{"compound": "CsClF", "space_group": "I4/mmm, #139", "method": "DFT-r2SCAN", "electronic permittivity": 2.63, "lowest optical vibration at Γ [cm⁻¹]": 34, "highest vibration at Γ, with the longitudinal shift [cm⁻¹]": 410, "lowest polar vibration [cm⁻¹]": 82, "static birefringence": 1.84}
{"compound": "Cs2TeI4", "space_group": "P4/mmm, #123", "method": "DFT-r2SCAN", "electronic permittivity": 3.70}
{"compound": "scheelite SrWO4", "method": "DFT-r2SCAN", "electronic permittivity": 3.34, "lowest optical vibration at Γ [cm⁻¹]": 75, "highest vibration at Γ, with the longitudinal shift [cm⁻¹]": 933}
{"compound": "TiOF2", "space_group": "Cc", "method": "DFT-r2SCAN", "electronic permittivity": 3.30}
{"compound": "Zn2SeS3", "space_group": "P21", "method": "DFT-r2SCAN", "electronic permittivity": 8.14, "lowest optical vibration at Γ [cm⁻¹]": 63, "highest vibration at Γ, with the longitudinal shift [cm⁻¹]": 490}
{"compound": "Li2Ti2O5", "space_group": "Ccc2, #37", "method": "DFT-r2SCAN", "electronic permittivity": 3.19, "lowest optical vibration at Γ [cm⁻¹]": 89}
{"compound": "Nd2TiO3S2", "space_group": "Immm, #71", "method": "DFT-r2SCAN", "electronic permittivity": 7.88, "lowest optical vibration [cm⁻¹]": -397, "highest vibration at Γ, with the longitudinal shift [cm⁻¹]": 596, "largest principal refractive index": 3.04, "largest principal Born charge of Ti [e]": 9.67}
{"compound": "CrVO4-type GaPO4", "method": "DFT-r2SCAN", "electronic permittivity": 3.09, "lowest optical vibration [cm⁻¹]": 114, "highest vibration at Γ, with the longitudinal shift [cm⁻¹]": 1223, "polar coupling factor 1/ε∞ − 1/ε0": 0.222, "measured": "GaPO4 (P3121): electronic permittivity = 2.57 (optical)"}
{"compound": "KAuS", "space_group": "Cmcm", "method": "DFT-r2SCAN", "electronic permittivity": 4.55}
{"compound": "Na2PdCl4", "space_group": "P4/mmm, #123", "method": "DFT-r2SCAN", "electronic permittivity": 3.02}
{"compound": "Na2TiO3", "space_group": "C2/c, #15", "method": "DFT-r2SCAN", "electronic permittivity": 3.12, "lowest optical vibration [cm⁻¹]": -90, "highest vibration at Γ, with the longitudinal shift [cm⁻¹]": 877}
{"compound": "BaSbO3", "space_group": "Fm-3m", "method": "DFT-r2SCAN", "electronic permittivity": 6.03, "lowest optical vibration at Γ [cm⁻¹]": -66, "highest vibration at Γ, with the longitudinal shift [cm⁻¹]": 611}